According to PBEsol+D3, cubic CsCdCl3 has an average volume per atom of 27.8 Å3/atom. In the lab, it shows a volume of 28.12 Å³/atom (diffraction). At the DFT-r2SCAN level, CsTaB2O6 (space group #31) shows an average volume per atom of 14.6 Å3/atom. As measured, CsTaB2O6 (Pmn21) has a volume of 14.41 Å³/atom (diffraction).